Computed values

Q: What does DFT-r2SCAN give for tetragonal Cu3RhLa2As4 in P-4m2?
A: The energy above the convex hull is 120 meV per atom, the E_coh is 4.43 eV/atom, the D(EF) is 0.50 per eV per atom, the unrenormalized Sommerfeld coefficient γ0 is 11.7 mJ/(mol K²) and the density ρ is 7.84 g/cm^3.

Task: estimate the PBEsol+DMFT result for tetragonal vanadium nitride (VN) in I4/mmm (in the MnN lattice).
Answer: Sommerfeld constant 6.930 mJ/(mol K²)
In experiments on unstrained VN (B1, Fm-3m), the Sommerfeld coefficient is 8.6 mJ/(mol K²) (low-temperature specific heat).

Task: estimate the DFT-r2SCAN result for hexagonal Ni12Yb2As7 in P-6.
Answer: energy above the convex hull 0.0 meV per atom, E_coh 4.33 eV/atom, D(EF) 0.78 per eV per atom, unrenormalized Sommerfeld coefficient γ0 38.9 mJ/(mol K²), density ρ 9.23 g/cm^3 and formation energy with SOC -0.529 eV/atom
In experiments on it, the Sommerfeld coefficient is 74.8 mJ/(mol K²) (at low temperatures, by relaxation calorimetry, on a single crystal).

Q: What does DFT-r2SCAN give for orthorhombic Cu2Ni4Mo in Cmmm?
A: The energy above the convex hull is 102 meV per atom, the E_coh is 4.51 eV/atom, the D(EF) is 0.71 per eV per atom, the unrenormalized Sommerfeld coefficient γ0 is 11.69 mJ/(mol K²) and the density ρ is 9.44 g/cm^3.